DFT results

[r2SCAN+rVV10 with HSE06 band edges] P4/nmm PrOCl(001) on P-3m1 AgScSe2(0001), fit 2 (remark: 4f levels left out): valence band offset Ev(PrOCl) − Ev(AgScSe₂) = -4.38 eV, conduction band offset Ec(PrOCl) − Ec(AgScSe₂) = 0.157 eV
[r2SCAN+rVV10 with HSE06 band edges] SmSF(001)/InGaAs₂(001) [zincblende (100)] heterostructure (remark: 4f levels left out): valence band offset Ev(SmSF) − Ev(InGaAs₂) = -2.09 eV, conduction band offset Ec(SmSF) − Ec(InGaAs₂) = -0.61 eV
[PBEsol] cubic potassium niobium oxide, ε_[001] = +2%, uniaxial: volume = 12.8 Å^3/atom; vs expt.: unstrained KNbO3 (P4mm): volume = 12.98 Å³/atom (diffraction)
[r2SCAN with spin–orbit coupling] La₄Ti₃O₁₂ (R3̄), free holes: S at carrier concentration 1e+18 cm⁻³ and T = 300 K = 696 μV/K, S at carrier concentration 1e+19 cm⁻³ and T = 300 K = 499 μV/K, S at carrier concentration 1e+20 cm⁻³ and T = 300 K = 308 μV/K, S at carrier concentration 1e+21 cm⁻³ and T = 300 K = 141 μV/K
[r2SCAN+rVV10] GaCl₂F (Pnna): occupation n_4s per Ga atom = 0.7, gallium 4s band centre (filled states only, valence band top at zero) = -7.14 eV, occupation n_4p per Ga atom = 0.8, gallium 4p band centre (filled states only, valence band top at zero) = -2.90 eV, occupation n_3p per Cl atom = 5.3, chlorine 3p band centre (filled states only, valence band top at zero) = -1.15 eV
[PBEsol] VPd2Cu (P4/mmm): lowest Γ-point phonon frequency excluding acoustic modes (imaginary reported as negative) = 108.8 1/cm
[r2SCAN] inverse Heusler Fe₂CoGe, T = 300 K (remark: metallic, and in good metals electrons carry most of the heat; the lattice part leaves out scattering by electrons, so may be too high): Wiedemann–Franz estimate of the electron thermal conductivity in PBEsol at 300 K = 56 W/(m·K), lattice thermal conductivity κL = 17 W/(m·K), isotopically pure κph = 17 W/(m·K), phonon thermal conductivity for a grain size of 100 nm = 14 W/(m·K), phonon thermal diffusivity Dph = 5.1 mm²/s, constant-volume heat capacity = 3.29 MJ/(m³ K), mode-heat-capacity-weighted average anharmonic linewidth as a percentage of frequency = 0.84
[r2SCAN] lithium strontium phosphate (LiSrPO₄) (P6₁) (remark: signs depend on the cell's orientation): 33 component of the linear electro-optic tensor r = 1.10 pm/V, 51 component of the linear electro-optic tensor r = 0.25 pm/V, 13 component of the linear electro-optic tensor r = -0.15 pm/V, 41 component of the linear electro-optic tensor r = -0.15 pm/V
[r2SCAN+rVV10 shifted to the HSE06 gap] TlAuSe (Pmma): calculated excess of the optical onset over the energy gap = 0.93 eV, direct optical absorption onset E_onset at 10 μm⁻¹ = 1.67 eV, direct optical absorption coefficient α at λ = 589 nm = 21 per μm, ideal solar cell efficiency η (thickness L = 0.5 μm, direct absorption) = 1.0 %
[r2SCAN] LiSr₂NH₂ (Pnma), T = 300 K: a-axis lattice thermal conductivity of a single 100 nm grain = 2.4 W/(m·K), intragranular κ_lat along the b axis (grain size 100 nm) = 5.0 W/(m·K), lattice contribution to the thermal conductivity along c within one grain of size 100 nm = 1.1 W/(m·K)
[r2SCAN+rVV10] amorphous HfO₂-ZrO₂-Y₂O₃ (33.2 mol% ZrO₂ and 3.6 mol% Y₂O₃, balance HfO₂) (remark: a learned potential made the glass): mass per unit volume = 7.989 g/cm³, tensile modulus = 151.937 GPa, cation coordination number (mean) = 6.527, bond length averaged over all bonds = 2.132 Å, formation energy = -3.720 eV/atom
[r2SCAN] LaYAl (P6̄m2): average Bader charge of La = 0.71 e, average Bader charge of Y = 1.24 e, average Bader charge of Al = -1.96 e
[r2SCAN+rVV10 with HSE06 band edges] BaZnSnS4 (Fdd2), interstitial H: zero-phonon line for hole capture in charge state -1 = 1.71 eV, reorganisation energy λ for hole capture by a centre of charge -1 = 1.17 eV
[r2SCAN] FeNi₆Pt₁₂ (R3̄): volume = 13.9 Å^3/atom
[r2SCAN] InGaO2 (R-3m): unit-cell parameter a = 2.988 Å, c = 19.59 Å, crystal density = 7.119 g/cm³, mean nearest-neighbour distance = 2.063 Å, minimum interatomic distance = 1.999 Å
[r2SCAN+rVV10 shifted to the HSE06 gap] Sr4Te2SeS (P2/m): refractive index in the long-wavelength limit = 2.25, ion-clamped dielectric constant = 5.08, real refractive index (589 nm) = 2.40, long-wavelength Δn = 0.007, Δn(589 nm) = 0.001, direct optical absorption onset E_onset at 1 μm⁻¹ = 3.11 eV
[r2SCAN] BaAg₃Al₅ (Cmcm): E_form = -0.20 eV/atom
[r2SCAN] LaRh(BO3)2 (R-3): electron Fröhlich coupling constant = 4.18, binding energy of the electron polaron = 200 meV, e⁻ polaron eff. mass = 6.4 m0, dimensionless Fröhlich hole–phonon coupling constant = 4.81, stabilisation energy of the hole polaron = 232 meV, ⟨ħω_LO⟩ = 45 meV
[HSE06] GaAl3N4 (Cm), Ga vacancy: (0/-) defect level above the top of the valence band = 1.90 eV, (0/-) defect level below the bottom of the conduction band = 2.99 eV, (-/2-) defect level above the top of the valence band = 2.47 eV, (-/2-) defect level below the bottom of the conduction band = 2.42 eV, (2-/3-) defect level above the top of the valence band = 2.93 eV, (2-/3-) defect level below the bottom of the conduction band = 1.96 eV
[r2SCAN] TaFeB (P-62m): log-log slope of magnetic moment versus volume = 3.36, bulk modulus = 262 GPa
[r2SCAN] TiVC₂ (P6₃/mmc): DOS at the Fermi level = 0.48 per eV per atom
[r2SCAN] Au₈Al₂Ge (C2/m): optical absorption per unit volume of a small spherical particle in water between 400 and 700 nm = 15 μm²/μm³, optical absorption per unit volume of a small spherical particle in water between 700 and 1350 nm = 2.5 μm²/μm³
[r2SCAN with spin–orbit coupling] CoAuO₂ (R3̄m): VB spin splitting = 0.00 meV, valence-band linear Rashba/Dresselhaus spin-splitting coefficient = 0.00 eV Å, conduction band spin-splitting energy = 0.00 meV, SOC-induced spin-splitting parameter α (conduction band) = 0.00 eV Å
[HSEsol] gray arsenic, nanosheet, 2 ML: calculated energy gap = 1.41 eV; vs expt.: bulk As (Cmce): band gap = 0.29 eV (quoted from a scanning tunnelling study)